r²SCAN run on Fe2InO (I41/amd) (remark: not the ground state) finished: volume = 16.8 Å³ per atom
r²SCAN run on YScSi2O7 (C2) (remark: signs depend on the cell's orientation) finished: ions' part of the Pockels coefficient (r32) = 0.80 pm/V, ions' part of the Pockels coefficient (r41) = -0.70 pm/V, ions' part of the Pockels coefficient (r43) = 0.62 pm/V, ions' part of the Pockels coefficient (r52) = -0.41 pm/V, ions' part of the Pockels coefficient (r63) = -0.34 pm/V, ions' part of the Pockels coefficient (r61) = -0.50 pm/V
HSE06 run on ZnTe (F-43m), Cl on Te's site next to Cl on Te's site (remark: the host may rearrange around Cl_Te–Cl_Te(-2); the host may rearrange around Cl_Te(-1)) finished: binding energy (positive if they attract) (Fermi level at the conduction band's bottom) = 0.14 eV
r2SCAN+rVV10 run on Hf2Al3 (Fdd2) finished: net moment = 0.00 μB per atom
r²SCAN run on TiTaC2 (R-3m) finished: plasma energy = 6.4 eV, root mean square Fermi speed = 0.76 ×10⁶ m/s, coupling weighted logarithmic mean phonon energy = 34 meV, coupling weighted root mean square phonon energy = 48 meV, lambda times mean square phonon energy = 1200 meV², phonon energy below which half of lambda lies = 34 meV
DD-RSH-CAM run on Sc11Nb3O24 (P1), oxygen vacancy, 1a (0.47, 0.15, 0.01) finished: transition level above valence band (+2/+1) = 4.55 eV, transition level below conduction band (+2/+1) = 1.26 eV
SevenNet-l3i5 (machine-learned potential) run on ZnGeN2 (R-3m) (remark: without LO-TO splitting) finished: top optical phonon = 549 cm⁻¹ [experiment: ZnGeN2 (Pna21): highest zone-centre phonon = 785.9 cm⁻¹ (single crystal, polarized micro-Raman)]
r2SCAN+U run on KNpSnCl6 (P-31c) finished: electrons per atom (filled shells, K 3p) = 6.0, band centre from the valence band top (filled shells, K 3p) = -13.17 eV, electrons per atom (filled shells, Np 6d) = 1.6, electrons per atom (filled shells, Np 5f) = 4.2, band centre from the valence band top (filled shells, Np 5f) = -0.29 eV, electrons per atom (filled shells, Sn 5s) = 2.0
r2SCAN+rVV10 run on LaBi3Se6 (P21/m) finished: gap slope with pressure = -1.3 meV/GPa, calculated gap slope with log volume = 0.05 eV, calculated least direct gap slope with log volume = -0.95 eV, hydrostatic bulk modulus = 39.2 GPa
PET-OMAD-S (machine-learned potential) run on SrLaAu2P2 (P-3m1) finished: elastic constant C44 = 37.74 GPa, Poisson's ratio (Hill average) = 0.274, longitudinal speed of sound in a polycrystal = 3.970 km/s, transverse speed of sound in a polycrystal = 2.215 km/s, elastic Debye temperature = 261.2 K
r2SCAN+rVV10 shifted to the HSE06 gap run on Rb2TeI2Br4 (I4/m) finished: refractive index at 589 nm (across c) = 2.43, refractive index at 589 nm (along c) = 2.96
r²SCAN run on YNiCuSn (F-43m) finished: nearest neighbours (Cu–Sn) = 2.82 Å, nearest neighbours (Ni–Sn) = 2.82 Å, nearest neighbours (Y–Ni) = 2.82 Å
r²SCAN run on Heusler Ni2TiAl finished: strongest Raman line = 105 cm-1
r2SCAN+rVV10 run on RhNb2O7 (P4/mbm) (remark: the magnetic order is undecided) finished: net moment = 0.00 μB per atom
PBEsol run on Tc5Si3(100) surface (I4/mcm) finished: work function = 4.58 eV
r2SCAN+rVV10 run on Ag2PbRuCl8 (P-1) finished: electron density of states mass = 4.6 m_e, effective density of conduction states at 300 K = 2.5e+20 per cm³, distance to the next conduction band of its spin = 0.16 eV, hole mass = 4.4 m_e, hole density of states mass = 5.4 m_e, effective density of valence states at 300 K = 3.1e+20 per cm³
r²SCAN run on Sr3Ir2O9 (R-3c) finished: density = 7.21 g/cm³, energy above competing phases = 26 meV/atom, cohesive energy = 5.09 eV/atom
r2SCAN+rVV10 run on ordered SnTe0.8Se0.2 (I4/mmm) finished: field gradient Vzz (Se) = 2.20 ×10²¹ V/m², field gradient's asymmetry (Se) = 0.00
PBEsol run on MgZr3Co2(110) surface (P4/mmm), slab thickness = 8.6 Å finished: mean distance to the nearest neighbour = 2.619 Å, distance between the film's outermost nuclei = 6.911 Å, shortest distance between two atoms = 2.479 Å
r2SCAN+rVV10 run on BaS3 (P21212) finished: energy above hull = 59 meV/atom, cohesive energy = 4.13 eV/atom, density = 3.66 g/cm³ [experiment: BaS3 (P-421m): density = 3.94 g/cm³ (single crystal, X-ray density, X-ray diffraction)]
MN15-L run on 1T-ZrTe2 (P-3m1), +1.6% uniaxial strain along [1-100] finished: density of states within about 0.2 eV of the Fermi level = 0.242 states/eV per atom, mean Fermi velocity = 3.909 10⁵ m/s
HSE06 + SOC run on AgAuTe (C2/m) finished: undoped conductivity over relaxation time (third, 300 K) = 65 ×10¹⁸ per Ω m s, undoped conductivity over relaxation time (third, 600 K) = 66 ×10¹⁸ per Ω m s, undoped conductivity over relaxation time (third, 900 K) = 68 ×10¹⁸ per Ω m s
r²SCAN run on Ca3Mg7Zn4 (C2/m) finished: mean Bader basin volume (Ca) = 16.2 Å³, mean Bader basin volume (Mg) = 13.3 Å³, mean Bader basin volume (Zn) = 46.3 Å³
r2SCAN+rVV10 run on Y5Zn2Te2 (Cmcm) finished: magnetisation = 0.037 T, spin polarisation at Fermi level = -2 %
PBEsol run on TeO3 (R-3c), at 6 GPa (remark: doubtful: two programs disagree under PBEsol) finished: calculated smallest direct gap = 1.577 eV
r2SCAN+rVV10 run on ordered In0.25Ga0.75Sb (P-43m) finished: specific heat at 300 K = 0.237 J/(g K)
r2SCAN with HSE06 band edges run on BaGa2Ge2O8 (P21/c), nitrogen replacing oxygen, reduced coordinates (0.01, 0.08, 0.3), position 4e finished: unpaired electrons (charge +1) = 0.00, unpaired electrons (charge 0) = 1, unpaired electrons (charge -1) = 0.00
r²SCAN run on ScMo2O7F (P2/c), at a temperature of 600 K finished: frequency below which heat is carried (50%) = 89 cm-1, frequency below which heat is carried (90%) = 602 cm-1
r2SCAN+rVV10 run on Sr3EuN2I2 (P3m1) finished: electrons per atom (filled shells, I 5p) = 5.6, band centre from the valence band top (filled shells, I 5p) = -5.05 eV
r²SCAN run on Sr3Al2N4 (Pnna) finished: gap slope with pressure = 41.7 meV/GPa, calculated gap slope with log volume = -3.88 eV, calculated least direct gap slope with log volume = -3.89 eV, hydrostatic bulk modulus = 93.1 GPa
r2SCAN+rVV10 run on CsCu2Cl3 (Cmcm) finished: quadrupole coupling size (Cu) = 17.0 MHz, highest NQR line (Cu) = 9.71 MHz
r2SCAN+rVV10 run on C11H14N2O4 (P21) finished: energy above hull = 268 meV/atom, cohesive energy = 4.71 eV/atom, density = 1.49 g/cm³